When LaTeF in P63/mmc is calculated with r2SCAN, the formation energy is -3.1 eV per atom. We ran r2SCAN on V2AlC in R3m and found that its formation energy is -0.6 eV per atom. Experiment gives V2AlC (P63/mmc) a formation enthalpy of -188.3 kJ/mol (298 K, from measured equilibrium temperature).